Within PBEsol+DMFT at 600 K with a fixed double counting, paramagnetic, Ti2Sc2N3 (space group C2/m) is found to have a DMFT bandgap Eg in the PM phase of 0.0 eV, a DMFT quasiparticle mass enhancement m*/mb of 1.13, a linear specific-heat coefficient γ (DMFT, per f.u.) of 7.8 mJ/(mol K²), a max. local √⟨m_z²⟩ (DMFT) of 1.49 Bohr magnetons and a largest PM-state long-lived site magnetic moment along one axis calculated with DMFT of 0.09 Bohr magnetons.
Within PBEsol+DMFT at 600 K with J = 0.3 eV and a fixed double counting, paramagnetic, VTiN2 (space group I41/amd) (j: 0.3, double counting: fixed, bands: pbesol, kelvin: 600) is found to have a DMFT bandgap Eg in the PM phase of 0.0 eV, a DMFT quasiparticle mass enhancement m*/mb of 1.40, a linear specific-heat coefficient γ (DMFT, per f.u.) of 9.2 mJ/(mol K²), a largest PM-state long-lived site magnetic moment along one axis calculated with DMFT of 0.37 Bohr magnetons and a max. local √⟨m_z²⟩ (DMFT) of 1.66 Bohr magnetons.
HfMn3 (space group P3m1) was studied in r2SCAN+DMFT at 600 K with a fixed double counting, paramagnetic, where its DMFT bandgap Eg in the PM phase equals 0.0 eV, its max. local √⟨m_z²⟩ (DMFT) equals 3.77 Bohr magnetons and its largest PM-state long-lived site magnetic moment along one axis calculated with DMFT equals 3.60 Bohr magnetons.
Within r2SCAN+DMFT at 600 K with a fixed double counting, paramagnetic, TaTi4B6 (space group Cmmm) is found to have a DMFT bandgap Eg in the PM phase of 0.0 eV, a DMFT quasiparticle mass enhancement m*/mb of 1.12, a linear specific-heat coefficient γ (DMFT, per f.u.) of 11.7 mJ/(mol K²), a max. local √⟨m_z²⟩ (DMFT) of 1.57 Bohr magnetons and a largest PM-state long-lived site magnetic moment along one axis calculated with DMFT of 0.10 Bohr magnetons.
Experiment gives CrSe2 (1H (trigonal prismatic) monolayer, P63/mmc) a band gap of 0.75 eV (monolayer, film, nanostructure, scanning tunneling spectroscopy). 1T-chromium diselenide (j: 0.25, double counting: fixed, bands: pbesol, kelvin: 600) was studied in PBEsol+DMFT at 600 K with J = 0.25 eV and a fixed double counting, paramagnetic, where its DMFT bandgap Eg in the PM phase equals 0.0 eV, its DMFT quasiparticle mass enhancement m*/mb equals 1.98, its linear specific-heat coefficient γ (DMFT, per f.u.) equals 18.4 mJ/(mol K²), its largest PM-state long-lived site magnetic moment along one axis calculated with DMFT equals 1.11 Bohr magnetons and its max. local √⟨m_z²⟩ (DMFT) equals 2.04 Bohr magnetons.
Within r2SCAN+DMFT at 600 K with a fixed double counting, paramagnetic, Mn2TiC2 (space group P-3m1) (double counting: fixed, bands: r2scan, kelvin: 600) is found to have a DMFT bandgap Eg in the PM phase of 0.0 eV and a max. local √⟨m_z²⟩ (DMFT) of 2.26 Bohr magnetons.
Ti5ON4 (space group Immm) was studied in r2SCAN+DMFT at 600 K with a fixed double counting, paramagnetic, where its DMFT bandgap Eg in the PM phase equals 0.0 eV, its DMFT quasiparticle mass enhancement m*/mb equals 1.25, its linear specific-heat coefficient γ (DMFT, per f.u.) equals 14.4 mJ/(mol K²), its instantaneous on-site magnetic moment m_inst (DMFT) equals 1.456 Bohr magnetons and its DMFT local moment m_loc on long timescales equals 0.16 Bohr magnetons.
Within PBEsol+DMFT at 600 K with U = 5.1 eV and a fixed double counting, paramagnetic, Ga2Ti (space group I41/amd) (u: 5.1, double counting: fixed, bands: pbesol, kelvin: 600) is found to have a DMFT bandgap Eg in the PM phase of 0.0 eV, a DMFT quasiparticle mass enhancement m*/mb of 1.19, a linear specific-heat coefficient γ (DMFT, per f.u.) of 2.5 mJ/(mol K²), a largest PM-state long-lived site magnetic moment along one axis calculated with DMFT of 0.10 Bohr magnetons and a max. local √⟨m_z²⟩ (DMFT) of 1.649 Bohr magnetons.
MoTaCa2O6 (space group P21/c) (double counting: following, kelvin: 600) was studied in r2SCAN+DMFT at 600 K, paramagnetic, where its DMFT bandgap Eg in the PM phase equals 2.2 eV, its largest PM-state long-lived site magnetic moment along one axis calculated with DMFT equals 2.73 Bohr magnetons and its max. local √⟨m_z²⟩ (DMFT) equals 2.90 Bohr magnetons.
Al12FeMn (space group Amm2) was studied in r2SCAN+DMFT at 600 K with a fixed double counting, paramagnetic, where its DMFT bandgap Eg in the PM phase equals 0.0 eV, its DMFT quasiparticle mass enhancement m*/mb equals 1.13, its linear specific-heat coefficient γ (DMFT, per f.u.) equals 10.1 mJ/(mol K²), its instantaneous on-site magnetic moment m_inst (DMFT) equals 1.832 Bohr magnetons and its DMFT local moment m_loc on long timescales equals 0.18 Bohr magnetons.
GaTi2N (space group P63/mmc) was studied in PBEsol+DMFT at 600 K with a fixed double counting, paramagnetic, where its DMFT bandgap Eg in the PM phase equals 0.0 eV, its DMFT quasiparticle mass enhancement m*/mb equals 1.17, its linear specific-heat coefficient γ (DMFT, per f.u.) equals 5.0 mJ/(mol K²), its max. local √⟨m_z²⟩ (DMFT) equals 1.55 Bohr magnetons and its largest PM-state long-lived site magnetic moment along one axis calculated with DMFT equals 0.10 Bohr magnetons.
Os2TcSb6 (space group Pnnm) (double counting: fixed, kelvin: 600) was studied in PBEsol+DMFT at 600 K with a fixed double counting, paramagnetic, where its DMFT bandgap Eg in the PM phase equals 0.0 eV, its DMFT quasiparticle mass enhancement m*/mb equals 1.40, its linear specific-heat coefficient γ (DMFT, per f.u.) equals 32.8 mJ/(mol K²), its largest PM-state long-lived site magnetic moment along one axis calculated with DMFT equals 0.70 Bohr magnetons and its max. local √⟨m_z²⟩ (DMFT) equals 1.74 Bohr magnetons.
Within r2SCAN+DMFT at 600 K with a fixed double counting, paramagnetic, Ni2LaCa3 (space group C2/m) is found to have a DMFT bandgap Eg in the PM phase of 0.0 eV, a DMFT quasiparticle mass enhancement m*/mb of 1.06, a linear specific-heat coefficient γ (DMFT, per f.u.) of 11.8 mJ/(mol K²), a max. local √⟨m_z²⟩ (DMFT) of 0.93 Bohr magnetons and a largest PM-state long-lived site magnetic moment along one axis calculated with DMFT of 0.04 Bohr magnetons.
Within PBEsol+DMFT at 600 K with J = 0.7 eV and a fixed double counting, paramagnetic, PtPd2Co2Fe (space group Amm2) (j: 0.7, double counting: fixed, bands: pbesol, kelvin: 600) is found to have a DMFT bandgap Eg in the PM phase of 0.0 eV, a largest PM-state long-lived site magnetic moment along one axis calculated with DMFT of 2.72 Bohr magnetons and a max. local √⟨m_z²⟩ (DMFT) of 2.90 Bohr magnetons.
NiCrSi (space group Pnma) (double counting: fixed, bands: pbesol, kelvin: 600) was studied in PBEsol+DMFT at 600 K with a fixed double counting, paramagnetic, where its DMFT bandgap Eg in the PM phase equals 0.0 eV, its largest PM-state long-lived site magnetic moment along one axis calculated with DMFT equals 2.73 Bohr magnetons and its max. local √⟨m_z²⟩ (DMFT) equals 3.20 Bohr magnetons.